Calculated properties

At the r²SCAN+rVV10 shifted to the HSE06 gap level, RbKLi$_2$Se$_2$ (P4mm, No. 99) shows a long-wavelength limit of the optical refractive index n$_∞$ of 1.98, an ε$_{inf}$ of 3.92, a n at 589 nm of 2.06, a long-wavelength birefringence of 0.013, a birefringence Δn at 589 nm of 0.017 and a ν$_d$ of 16.
According to r2SCAN, VMoNi (P4/nmm) has a reflectance at 450 nm of 62 %, a reflectance at 550 nm of 65 %, a reflectance at 633 nm of 65 % and a reflectance at 650 nm of 65 %.
At the r2SCAN level, Y$_4$Co$_2$Zn$_3$ (P2/m, No. 10) shows a G-modulus of 29.2 GPa, a Young's modulus (Y) of 76.0 GPa, a Poisson's ratio σ of 0.30, a calculated density of 5.98 g/cm^3, an incompressibility K of 64.7 GPa and a universal anisotropic index of 0.58.
According to r2SCAN, HgCdGe2O6 (C2/c) has a distance to the convex hull of 1 meV per atom, a cohesive energy of 4.08 eV per atom, a calculated density of 6.66 g/cm^3 and an E$_{form}$ (SOC) of -1.446 eV per atom.
According to r²SCAN and r²SCAN+rVV10, Zn$_3$Te$_2$Se (Cc, No. 9) has a static dielectric constant ε$_0$ of 10.1.
At the r²SCAN+rVV10 level, Cs2RbCd2Br7 (I4/mmm) shows an electron DOS effective mass of 0.46 m_e, an effective density of states for electrons at T = 300 K of 7.7e+18 cm⁻³, an energy separation between the two lowest conduction bands of 1.33 eV, a m$_h$* of 3.4 m_e, a density of states effective mass of holes of 7.3 m_e and an effective density of states for holes at T = 300 K of 4.9e+20 cm⁻³.
At the r2SCAN level, Al$_7$As$_3$Sb$_4$ (R3m, No. 160) shows a lowest optical-branch frequency at the BZ center (negative for an imaginary mode) of 33.99 cm-1, a lattice thermal conductivity (κ$_{xx}$ + κ$_{yy}$ + κ$_{zz}$)/3 at 300 K of 32.13 W m⁻¹ K⁻¹, a 300 K lattice thermal conductivity (LTC) transverse to the c axis of 37.21 W m⁻¹ K⁻¹, a phonon thermal conductivity along the c-axis at 300 K of 21.96 W m⁻¹ K⁻¹ and a direction-averaged lattice contribution to the thermal conductivity at 300 K with every element isotopically pure of 32.66 W m⁻¹ K⁻¹.
According to r²SCAN+rVV10, NdPdBi(110) (F$\bar{4}$3m) grown on BiSe$_2$(100) (C2/m) has an interfacial work of separation of 1.62 J m⁻², a shortest nearest-neighbour distance across the interface of 2.63 angstrom and a dipole-induced potential shift at the interface of -1.72 eV.
According to r²SCAN+rVV10, La4Te2SeS (P2/m) has a G-modulus of 33.1 GPa, a Young's modulus (Y) of 85.6 GPa, a Poisson's ratio σ of 0.29, a calculated density of 6.35 g/cm^3, an incompressibility K of 68.6 GPa and a universal anisotropic index of 2.9.
At the r²SCAN with HSE06 band edges level, a rhodium atom occupying a zirconium lattice site (Rh$_{Zr}$) in ZrO$_2$ (P4$_2$/nmc, No. 137) (remark: further charges may be stable) shows a (1−/3−) thermodynamic transition level above the valence band edge of 3.72 eV and a (1−/3−) thermodynamic transition level below the conduction band edge of 1.99 eV.
According to r2SCAN, MgCo2Sn2 (Pmmn) has a logarithmic volume derivative of the magnetic moment of 3.47 and an incompressibility K of 83.0 GPa.
According to r2SCAN, Mo$_6$AlGe (Pm$\bar{3}$, No. 200) has a critical temperature T$_c$ (Coulomb pseudopotential μ* = 0.10) of 2.6 K and a critical temperature T$_c$ (Coulomb pseudopotential μ* = 0.16) of 0.67 K.
At the optB88-vdW level, C22H12N2O2S (P-1) (at 4 GPa) shows a hole conductivity effective mass (directional harmonic mean) of 2.939 m_e.
At the r2SCAN level, Na4MgGe2Se6 (C2) (remark: signs depend on the cell's orientation) shows a piezoelectric coefficient e14 of -0.03 C m⁻², a piezoelectric coefficient e16 of -0.07 C m⁻², a piezoelectric coefficient e21 of 0.01 C m⁻², a piezoelectric coefficient e22 of -0.04 C m⁻², a piezoelectric coefficient e23 of 0.04 C m⁻² and a piezoelectric coefficient e25 of 0.03 C m⁻².
At the r²SCAN+rVV10 level, Ru2Ag3As5 (C2/m) shows a calculated density of 8.50 g/cm^3, a formation energy ΔE$_{cp}$ relative to the most competing phases of 155 meV per atom, a cohesive energy of 3.95 eV per atom and a density of states at the Fermi energy of 0.26 per eV per atom.
According to PET-MAD-S 1.6 (machine-learned potential), Ag$_2$Cu$_7$Al$_3$(010) surface (Imm2, No. 44) (16.6 Å slab) has a surface energy of 1.85 J m⁻².
At the LDA (VWN) level, 3R-NbSe$_2$ shows a density of electronic states g(E) within roughly 0.2 eV on either side of the Fermi level of 0.940 states/eV per atom and an average v$_F$ of 2.442 10⁵ m/s.
According to r²SCAN+D3(BJ), 4H-SnS2 (P63mc) has a calculated band gap of 1.59 eV. Experiment gives it a band gap of 2.22 eV (4-layer polytype, optical absorption).
According to r²SCAN + spin-orbit coupling, La$_2$Mn$_3$RhP$_4$ (P$\bar{4}$m2, No. 115) has a m$_{orb}$(Rh) for M ∥ a of -0.007 Bohr magnetons.
At the r2SCAN level, Ca$_4$RuO$_6$ (R$\bar{3}$c, No. 167) shows a nearest-neighbour Ru–O distance of 2.01 angstrom and a nearest-neighbour Ca–O distance of 2.32 angstrom.
According to r2SCAN, MoCu4Al3 (P4/mmm) has a lowest optical-branch frequency at the BZ center (negative for an imaginary mode) of 115.5 cm-1.
At the r²SCAN+rVV10 level, BaGeSe$_2$ (C2/c, No. 15) shows an electron band mass of 0.51 m_e.
According to optB86b-vdW, Y$_3$O$_4$Br (P4/mmm, No. 123) has a formation energy of -3.48 eV per atom.
At the r2SCAN level, HfZrSi$_2$O$_8$ (I$\bar{4}$m2, No. 119) (300 K) shows a lattice thermal conductivity along the a axis within a single 100 nm grain of 9.3 W m⁻¹ K⁻¹, an intragranular κ$_{lat}$ along the b axis (grain size 100 nm) of 9.3 W m⁻¹ K⁻¹ and a phonon thermal conductivity in the c direction inside one 100 nm grain of 10 W m⁻¹ K⁻¹.
According to r²SCAN+U+rVV10, InVCl$_4$ (C2/c, No. 15) has a m(V) of 1.77 Bohr magnetons.
According to PBEsol, Sc$_6$Mn$_3$AlGa$_2$C$_3$ (C2/m, No. 12) has a density of electronic states g(E) within roughly 0.4 eV on either side of the Fermi level of 0.453 states/eV per atom.
At the r2SCAN level, Zr$_4$CoNiAs$_2$ (Pm, No. 6) shows an average QTAIM atomic volume of Zr of 14.9 Å³, an average QTAIM atomic volume of Co of 18.6 Å³, an average QTAIM atomic volume of Ni of 18.4 Å³ and an average QTAIM atomic volume of As of 22.3 Å³.
At the r²SCAN+rVV10 with HSE06 band edges level, an iron atom occupying a magnesium lattice site (Fe$_{Mg}$) in AgMg$_2$InSe$_4$ (I$\bar{4}$2m, No. 121) (at the allowed chemical potentials that minimize its formation energy) shows a ΔH$_f$ (E$_F$ = E$_{VBM}$ + E$_g$/2) of 0.31 eV.
According to r²SCAN, harmonic, stannite Cu$_2$CoSnS$_4$ (remark: with Born charges and ε∞ in PBEsol+U) has a NAC-corrected ω$_{max}$ at Γ of 345 cm-1.
At the r2SCAN level, Ti$_2$W$_3$Re$_2$Os (R$\bar{3}$m, No. 166) shows a net magnetization of 0.00 μ_B/atom.
According to r2SCAN, CaAg$_3$Zn (I4mm, No. 107) has an imaginary part of the interband dielectric function at 3 eV of 2.4 and an imaginary part of the interband dielectric function at 5 eV of 4.7.
According to LDA, KTA (KTiO(AsO$_4$)) has a calculated smallest valence-to-conduction band separation at the same k-point of 3.24 eV. Experimentally, it has an optical gap of 3.15 eV (along c, polarized transmission).